1. nowackiite (Cu6Zn3As4S12): r2SCAN shifted to the HSE06 gap refractive index at long wavelengths 2.95, electronic permittivity 8.69, refractive index at 589 nm 3.59, birefringence at long wavelengths 0.048, birefringence at 589 nm 0.120, onset of direct absorption at 1 per μm 1.76 eV
2. Bi3MnO6 in Cmc21: r2SCAN+U shifted to the HSE06 gap refractive index at long wavelengths 2.46, electronic permittivity 6.06, refractive index at 589 nm 2.74, birefringence at long wavelengths 0.129, birefringence at 589 nm 0.200, onset of direct absorption at 1 per μm 2.21 eV
3. Cs4As2S5 in Cm: r2SCAN+rVV10 shifted to the HSE06 gap refractive index at long wavelengths 1.98, electronic permittivity 3.91, refractive index at 589 nm 2.07, birefringence at long wavelengths 0.148, birefringence at 589 nm 0.206, Abbe number 12
4. Cs2AgLaI6 in P-3m1: r2SCAN+rVV10 shifted to the HSE06 gap refractive index at long wavelengths 2.01, electronic permittivity 4.03, refractive index at 589 nm 2.09, birefringence at long wavelengths 0.004, birefringence at 589 nm 0.014, Abbe number 16
5. LaNi2O4 in C2/c: r2SCAN+U shifted to the HSE06 gap refractive index at long wavelengths 2.32, electronic permittivity 5.38, refractive index at 589 nm 2.54, birefringence at long wavelengths 0.434, birefringence at 589 nm 0.625, onset of direct absorption at 1 per μm 2.34 eV
6. Hg3Te2Br2 in I213: r2SCAN+rVV10 shifted to the HSE06 gap refractive index at long wavelengths 2.63, electronic permittivity 6.90, refractive index at 589 nm 2.89, onset of direct absorption at 1 per μm 2.82 eV, theoretical onset above band gap 0.27 eV, onset of direct absorption at 10 per μm 3.15 eV
7. Rb2Cu2GeCl6 in C2/m: r2SCAN+rVV10 shifted to the HSE06 gap refractive index at long wavelengths 1.96, electronic permittivity 3.85, refractive index at 589 nm 2.06, birefringence at long wavelengths 0.085, birefringence at 589 nm 0.108, Abbe number 11
8. TlMgPuO6 in P42nm: r2SCAN shifted to the HSE06 gap refractive index at long wavelengths 2.38, electronic permittivity 5.68, refractive index at 589 nm 2.59, birefringence at long wavelengths 0.080, birefringence at 589 nm 0.074, onset of direct absorption at 1 per μm 2.48 eV
9. V3O(PO4)3 in P21/m: r2SCAN+U shifted to the HSE06 gap refractive index at long wavelengths 1.96, electronic permittivity 3.83, birefringence at long wavelengths 0.072, birefringence at 589 nm 0.463, onset of direct absorption at 1 per μm 1.79 eV
10. Na2MnP5O15 in P21/m: r2SCAN+U shifted to the HSE06 gap refractive index at long wavelengths 1.58, electronic permittivity 2.51, refractive index at 589 nm 1.60, birefringence at long wavelengths 0.064, birefringence at 589 nm 0.076, Abbe number 41
11. MgCdSn2P4 in I-4: r2SCAN+rVV10 shifted to the HSE06 gap refractive index at long wavelengths 2.99, electronic permittivity 8.94, refractive index at 589 nm 3.49, birefringence at long wavelengths 0.017, birefringence at 589 nm 0.019, onset of direct absorption at 1 per μm 1.80 eV
12. TlSnHF6 in P1: r2SCAN shifted to the HSE06 gap refractive index at long wavelengths 1.55, electronic permittivity 2.41, refractive index at 589 nm 1.57, birefringence at long wavelengths 0.034, birefringence at 589 nm 0.035, Abbe number 42
13. CuMg30NbO32 in P4/mmm: r2SCAN shifted to the HSE06 gap refractive index at long wavelengths 1.74, electronic permittivity 3.02, refractive index at 589 nm 1.76, birefringence at long wavelengths 0.034, birefringence at 589 nm 0.045, onset of direct absorption at 1 per μm 3.93 eV
14. CaTi(PO4)2 in P-3m1: r2SCAN shifted to the HSE06 gap refractive index at long wavelengths 1.84, electronic permittivity 3.40, refractive index at 589 nm 1.90, birefringence at long wavelengths 0.026, birefringence at 589 nm 0.023, Abbe number 21
15. CsK2NpO5 in Immm: r2SCAN shifted to the HSE06 gap + spin-orbit coupling refractive index at long wavelengths 1.85, electronic permittivity 3.43, refractive index at 589 nm 1.91, birefringence at long wavelengths 0.025, birefringence at 589 nm 0.017, Abbe number 16
16. AgHgF4 in I4/mcm: r2SCAN shifted to the HSE06 gap refractive index at long wavelengths 1.81, electronic permittivity 3.29, refractive index at 589 nm 1.89, birefringence at long wavelengths 0.106, birefringence at 589 nm 0.150, Abbe number 10
17. ZnBeS2 in I-42d: r2SCAN shifted to the HSE06 gap refractive index at long wavelengths 2.27, electronic permittivity 5.15, refractive index at 589 nm 2.34, birefringence at long wavelengths 0.027, birefringence at 589 nm 0.031, Abbe number 26
18. MoH2Br8 in C2/m: r2SCAN+rVV10 shifted to the HSE06 gap refractive index at long wavelengths 2.95, electronic permittivity 8.68, refractive index at 589 nm 2.00, birefringence at long wavelengths 0.265, birefringence at 589 nm 1.157, onset of direct absorption at 1 per μm 1.10 eV
19. BaCuInF7 in C2/c: r2SCAN shifted to the HSE06 gap refractive index at long wavelengths 1.50, electronic permittivity 2.24, refractive index at 589 nm 1.50, birefringence at long wavelengths 0.042, birefringence at 589 nm 0.044, Abbe number 93
20. Cs(O2)4 in Immm: r2SCAN+rVV10 shifted to the HSE06 gap refractive index at long wavelengths 2.14, electronic permittivity 4.56, birefringence at long wavelengths 0.698, birefringence at 589 nm 5.786, onset of direct absorption at 1 per μm 1.51 eV
21. ZnS in P63mc: r2SCAN shifted to the HSE06 gap refractive index at long wavelengths 2.28, electronic permittivity 5.21, refractive index at 589 nm 2.37, birefringence at long wavelengths 0.002, birefringence at 589 nm 0.003, Abbe number 20; vs observed: ZnS (F-43m): electronic permittivity 5.13; ZnS (wurtzite, P63mc): size of the birefringence 0.004 (single crystal, at 1400 nm); ZnS (zincblende, F-43m): refractive index 2.4 (300 K)
22. CaN2Br2 in C2/m: r2SCAN+rVV10 shifted to the HSE06 gap refractive index at long wavelengths 1.63, electronic permittivity 2.64, refractive index at 589 nm 1.65, birefringence at long wavelengths 0.079, birefringence at 589 nm 0.082, Abbe number 39
23. FrCrP2S7 in C2: r2SCAN+rVV10 shifted to the HSE06 gap refractive index at long wavelengths 2.23, electronic permittivity 4.99, refractive index at 589 nm 2.34, birefringence at long wavelengths 0.180, birefringence at 589 nm 0.230, Abbe number 14
24. Na2TeCl6 in R-3: r2SCAN shifted to the HSE06 gap + spin-orbit coupling refractive index at long wavelengths 2.01, electronic permittivity 4.02, refractive index at 589 nm 2.12, birefringence at long wavelengths 0.023, birefringence at 589 nm 0.018, Abbe number 11